{"formula": "Cs3TbF6", "sg": "Fm-3m", "case": "electrons", "xc": "r2SCAN with spin–orbit coupling", "Seebeck coefficient at 600 K (doping 1e+18 per cm³) [μV/K]": -490, "Seebeck coefficient at 600 K (doping 1e+19 per cm³) [μV/K]": -294, "Seebeck coefficient at 600 K (doping 1e+20 per cm³) [μV/K]": -121}
{"formula": "rhombohedral Gd2H4S", "sg": "R-3m", "xc": "HSE06 hybrid DFT", "calculated least direct gap [eV]": 2.22}
{"formula": "trigonal Pb6Tl2ThCa3", "sg": "P-3m1", "xc": "r2SCAN+rVV10", "volume [Å³ per atom]": 31}
{"formula": "interstitial H at the PtSi(110)/Si0.5Ge0.5(111) interface", "case": "1.25×10¹⁴ atoms/cm²", "xc": "r2SCAN meta-GGA", "remark": "another sort of site lies lower; an idealized interface; this method failed its lab check", "segregation energy (from the interior of Si0.5Ge0.5) [eV]": -1.58, "segregation energy (from the interior of PtSi) [eV]": -1.50, "partition energy (inside PtSi less inside Si0.5Ge0.5) [eV]": -0.08}
{"formula": "Cd2HgZnSe4", "sg": "Cm", "case": "+1.6% biaxial strain in the (001) plane", "xc": "Stillinger-Weber (force field)", "volume [Å³ per atom]": 27}
{"formula": "tetragonal KH2AsO4", "sg": "I-42d", "xc": "r2SCAN meta-GGA", "electron effective mass [electron masses]": 0.54}
{"formula": "monoclinic ordered Ba1.5Ca0.5Pt", "sg": "C2/m", "xc": "r2SCAN+rVV10", "electrons per atom (filled shells, Ba 5p)": 6.0, "band centre from the Fermi level (filled shells, Ba 5p) [eV]": -14.05, "electrons per atom (filled shells, Pt 5d)": 9.5, "band centre from the Fermi level (filled shells, Pt 5d) [eV]": -2.97}
{"formula": "Sr3HfO5", "sg": "P-4n2", "xc": "r2SCAN meta-GGA", "formation energy [eV per atom]": -3.3}
{"formula": "tetragonal Al2PdNi2", "sg": "P4/mbm", "xc": "r2SCAN meta-GGA", "absorption of a small sphere in water (400 to 700 nm) [μm²/μm³]": 20, "absorption of a small sphere in water (700 to 1350 nm) [μm²/μm³]": 5.8}
{"formula": "C17H19ClO", "sg": "P-1", "xc": "r2SCAN+rVV10 shifted to the HSE06 gap", "onset of direct absorption at 1 per μm [eV]": 5.17, "calculated onset above band gap [eV]": 0.05, "onset of direct absorption at 10 per μm [eV]": 5.20, "direct absorption at 589 nm [per μm]": 0.00, "efficiency of an ideal solar cell 0.5 μm thick by direct absorption [%]": 0.0}
{"formula": "cubic Fe3Nb3B", "sg": "Fd-3m", "case": "double counting: fixed, bands: pbesol, kelvin: 600", "xc": "PBEsol+DMFT at 600 K with a fixed double counting", "magnetic ions' share of the states at the poorer edge of the gap by DMFT, taken as 0 if there is no gap or a wide band sets it [%]": 0.00}
{"formula": "tetragonal NiMoSrP2", "sg": "I-4m2", "xc": "r2SCAN meta-GGA", "mean interband ε2 from 800 to 2500 nm": 18}
{"formula": "tetragonal AgTi2H2", "sg": "I4/mmm", "xc": "DFT (PBEsol)", "lowest optical phonon at the zone centre (negative if imaginary) [cm⁻¹]": 136.8}
{"formula": "tetragonal In2MgPo4", "sg": "I-42m", "case": "(101)-oriented surface, d_slab = 11.4 Å", "xc": "DFT-LDA", "surface electron affinity [eV]": 4.3}
{"formula": "hexagonal InAuBa", "sg": "P-62m", "xc": "r2SCAN meta-GGA", "colour CIELAB (L*)": 77, "colour CIELAB (a*)": 5, "colour CIELAB (b*)": 11, "colour CIELAB (C*)": 12}
{"formula": "triclinic BaSi7P10", "sg": "P1", "case": "p-type conduction", "xc": "r2SCAN with spin–orbit coupling", "remark": "The undoped crystal's own electrons and holes change the coefficient by 10 μV/K or more up to 10¹⁸ per cm³ at 900 K, and the second set's often at heavier doping and lower temperature too. Those values hang on the gap, and on giving electrons and holes the same relaxation time. r2SCAN usually makes a gap too narrow. HSE06 gives these bands a gap of 1.38 eV", "Seebeck coefficient at 300 K (doping 1e+18 per cm³) [μV/K]": 596, "Seebeck coefficient at 300 K (doping 1e+19 per cm³) [μV/K]": 399, "Seebeck coefficient at 300 K (doping 1e+20 per cm³) [μV/K]": 208, "Seebeck coefficient at 300 K (doping 1e+21 per cm³) [μV/K]": 49}
{"formula": "monoclinic ScCu2Rb2S4", "sg": "C2/m", "xc": "r2SCAN meta-GGA", "permittivity at 633 nm (ε1)": 5.4, "permittivity at 633 nm (ε2)": 1.4}
{"formula": "tetragonal In3Pt12Rh", "sg": "P4/mmm", "xc": "r2SCAN meta-GGA", "mean Bader basin volume (Rh) [Å³]": 13.5, "mean Bader basin volume (Pt) [Å³]": 16.9, "mean Bader basin volume (In) [Å³]": 12.7}
{"formula": "monoclinic U2TlCs3Te6", "sg": "C2/m", "xc": "r2SCAN+rVV10", "states at the Fermi level [per eV per atom]": 0.19}
{"formula": "tetragonal Au4PtY5", "sg": "P4/mmm", "xc": "r2SCAN meta-GGA", "colour CIELAB (L*)": 68, "colour CIELAB (a*)": 9, "colour CIELAB (b*)": 12, "colour CIELAB (C*)": 15}
{"formula": "Ag2PdCr2S6", "sg": "C2/m", "xc": "r2SCAN meta-GGA", "elastic constant (C44) [GPa]": 2.0, "elastic constant (C55) [GPa]": 6.9, "elastic constant (C66) [GPa]": 36.4, "elastic constant (C15) [GPa]": 8.4, "elastic constant (C25) [GPa]": 5.0, "elastic constant (C35) [GPa]": 27.4}
{"formula": "InTeF", "sg": "P21/m", "xc": "r2SCAN+rVV10", "gap slope with pressure [meV/GPa]": -127, "calculated gap slope with log volume [eV]": 2.69, "calculated least direct gap slope with log volume [eV]": 1.48, "hydrostatic bulk modulus [GPa]": 21.1}
{"formula": "amorphous Si0.64Y0.3Ti0.06O0.92N0.62", "xc": "HSE06 hybrid DFT", "remark": "a learned potential made the glass", "calculated gap with tail states [eV]": 3.736}
{"formula": "Ta2WN3", "sg": "P-6m2", "xc": "DFT (PBEsol)", "lowest optical phonon at the zone centre (negative if imaginary) [cm⁻¹]": 118.2}
{"formula": "trigonal PbNaCsF6", "sg": "P312", "xc": "r2SCAN meta-GGA", "volume [Å³ per atom]": 21}
{"formula": "orthorhombic Zr2As2TeSe", "sg": "Imm2", "xc": "r2SCAN meta-GGA", "volume [Å³ per atom]": 22}
{"formula": "orthorhombic BaMn3P3O12", "sg": "Imma", "xc": "r2SCAN+U shifted to the HSE06 gap", "refractive index at long wavelengths": 1.89, "electronic permittivity": 3.58, "refractive index at 589 nm": 1.54, "birefringence at long wavelengths": 0.256, "birefringence at 589 nm": 0.385, "onset of direct absorption at 1 per μm [eV]": 1.39}
{"formula": "cubic Cs2AsBrCl6", "sg": "Fm-3m", "xc": "r2SCAN+rVV10", "energy above hull [meV/atom]": 71, "cohesive energy [eV/atom]": 2.73, "density [g/cm³]": 3.41}
{"formula": "cubic PdSe2", "sg": "Pa-3", "xc": "rMS-RPBEl", "volume [Å³ per atom]": 20, "observed": "PdSe2 (Pbca): volume 21.20 Å³/atom (diffraction)"}
{"formula": "tetragonal AlGaNi4Ti2", "sg": "P4/mmm", "xc": "r2SCAN meta-GGA", "volume [Å³ per atom]": 12}
{"formula": "monoclinic C8H6CuN8", "sg": "C2/c", "xc": "r2SCAN+rVV10", "energy above hull [meV/atom]": 328, "cohesive energy [eV/atom]": 4.96, "density [g/cm³]": 1.66}
{"formula": "(LuxBi1−x)2Sn2O7 (x = 0.1)", "sg": "Fd-3m", "case": "randomly substituted solid solution", "xc": "r2SCAN meta-GGA", "remark": "The cell didn't keep the structure that is given, since the atoms of one kind of site moved 0.35 Å together, so its values are those of a distorted form", "mixing energy [meV/atom]": -17.2, "interaction parameter [eV per shared site]": -1.051, "density [g/cm³]": 8.29, "volume above Vegard's law [%]": 2.6}